{"formula": "RbDy2CuSe4 (Cmcm, Z = 4, diffraction)", "source": "measured", "unit-cell volume [Å³]": 830}
{"formula": "BaZrF6 (Cmme, 32 atoms per cell, 293 K, X-ray diffraction)", "source": "measured", "unit-cell volume [Å³]": 481}
{"formula": "CuPd (Pm-3m, 2 atoms per cell, diffraction)", "source": "measured", "unit-cell volume [Å³]": 27}
{"formula": "CsBF4 (Pnma, 24 atoms per cell, diffraction)", "source": "measured", "unit-cell volume [Å³]": 435}
{"formula": "C10H12CdN10O12 (P-1, Z = 1, 295 K, diffraction)", "source": "measured", "unit-cell volume [Å³]": 451}
{"formula": "Cu5Se2Cl2O8 (P21/c, Z = 2, diffraction)", "source": "measured", "unit-cell volume [Å³]": 459}
{"formula": "Ni3Sn (D0_19, P63/mmc, Z = 2, phase stable below 900 C)", "source": "measured", "unit-cell volume [Å³]": 104}
{"formula": "EuPt2 (Fd-3m, 24 atoms per cell, diffraction)", "source": "measured", "unit-cell volume [Å³]": 462}
{"formula": "SrS (rock-salt (B1), Fm-3m, Z = 4)", "source": "measured", "unit-cell volume [Å³]": 219}
{"formula": "TaCo2 (MgCu2 type (C15), Fd-3m, Z = 8)", "source": "measured", "unit-cell volume [Å³]": 305}
{"formula": "UN (Fm-3m, 8 atoms per cell, diffraction)", "source": "measured", "unit-cell volume [Å³]": 117}
{"formula": "Fe4N (Pm-3m, Z = 1, powder, X-ray diffraction)", "source": "measured", "unit-cell volume [Å³]": 55}